Q: What does r²SCAN give for SrBeF4 (strontium fluoroberyllate) [P2_1/c, no. 14]?
A: The Fröhlich α (electrons) is 4.51, the binding energy of the electron polaron is 222 meV, the e⁻ polaron eff. mass is 1.7 m0 and the average LO phonon energy is 46 meV.

Q: What does PBEsol+SOC give for Pd5HgAs [P4/mmm, no. 123]?
A: The room-temperature resistivity is 9.1 micro-ohm cm.

Q: What does r²SCAN give for Hf2ZrAu4Sn4 [I-42m]?
A: The distance to the convex hull is 2 meV atom⁻¹, the E_coh is 4.56 eV atom⁻¹, the volumetric mass density is 10.72 g/cm^3 and the DFT+SOC formation energy is -0.495 eV atom⁻¹.

Task: estimate the r2SCAN and r2SCAN+rVV10 result for Zn2TeSe [I-42d, no. 122] (remark: signs depend on the cell's orientation).
Answer: lattice contribution to the linear electro-optic coefficient r63 0.15 pm/V and lattice contribution to the linear electro-optic coefficient r41 0.16 pm/V

Q: What does r²SCAN give for CaNiSi [C2/m, no. 12]?
A: The Ca 3d partial density of states at the Fermi level per eV per Ca atom is 0.44, the Ni 3d partial density of states at the Fermi level per eV per Ni atom is 0.48 and the Si 3p partial density of states at the Fermi level per eV per Si atom is 0.36.

Q: What does r²SCAN give for Hf5O2N5 [C2/m, no. 12]?
A: The mean atomic volume is 11.6 A^3/atom.

Task: estimate the r²SCAN result for CaGaF5 [C2/c].
Answer: maximum phonon wavenumber 681 cm^-1, frequency of the highest longitudinal optical (LO) mode at the Γ point 681 cm^-1, phonon band center 280 cm^-1, Debye temperature θD from the average phonon frequency 538 K, maximum phonon gap 12 cm^-1 and zero-point energy correction 52.2 meV atom⁻¹

Task: estimate the r²SCAN result for ScRu3Au [Pbcm, no. 57].
Answer: volumetric mass density 11.63 g/cm^3, formation energy ΔEcp relative to the most competing phases 161 meV atom⁻¹, E_coh 5.50 eV atom⁻¹ and DOS at the Fermi level 0.81 per eV per atom

Q: What does r2SCAN+rVV10 give for Ba2Sn3S8 [C2/m, no. 12]?
A: The hole eff. mass (b direction) is 1.2 m0, the hole effective mass along a direction 26° from [10−1] is 3.6 m0 and the hole effective mass along a direction 18° from [101] is 8.5 m0.

Q: What does r²SCAN give for CeHf3O8 [P-1, no. 2]?
A: The maximum phonon wavenumber is 743 cm^-1, the frequency of the highest longitudinal optical (LO) mode at the Γ point is 742 cm^-1, the phonon band center is 343 cm^-1, the Debye temperature θD from the average phonon frequency is 657 K, the maximum phonon gap is 0 cm^-1 and the zero-point energy correction is 63.7 meV atom⁻¹.

Q: What does r2SCAN+rVV10 give for orthorhombic SrSnO3(010) with a cubic AgBr(100) overlayer?
A: The work of separation per unit area is 1.14 J/m², the smallest cross-interface atomic separation is 2.36 Å and the interfacial dipole is 0.476 eV.

Q: What does r²SCAN give for Ca2PdPt3Al4 [P-4m2, no. 115]?
A: The density of states at the Fermi level with spin-orbit coupling is 0.41 per eV per atom.

Q: What does HSE06 give for a neutral selenium vacancy (site 3 of 5) in Cd5HgSe5Te [Cm, no. 8] (cell size N_atoms = 36)?
A: The calculated width of the largest electronic gap close to EF is 1.468 eV and the calculated electronic gap between occupied and empty levels is 1.468 eV.

Q: What does r²SCAN give for Li4NiAl4Si4 [P-43m]?
A: The 1/α at 30.4 nm (TDDFT) is 160.5 nm, the 1/α at 58.4 nm (TDDFT) is 76.8 nm, the TDDFT reflectance at 30.4 nm is 0.10 %, the TDDFT reflectance at 58.4 nm is 3.1 % and the attenuation length at λ = 30.4 nm normalized to its value at λ = 58.4 nm is 2.1.

Q: What does r²SCAN give for Ti2BN [Cmcm, no. 63]?
A: The superconducting pairing gap is 0.050 meV, the superconducting gap spread is 250 %, the London penetration length is 61 nm, the coherence length ξ is 1200 nm, the phonon-enhanced Sommerfeld coefficient is 4.8 mJ/(K² mol of formula units) and the density of states at the Fermi level for both spins is 0.37 per eV per atom.

Task: estimate the LDA result for BaMn2P2 [I4/mmm].
Answer: Mn spin moment 1.11 μB
As measured, it has an ordered moment of 4.2 μB (ThCr2Si2-type tetragonal, powder, for Mn, neutron diffraction).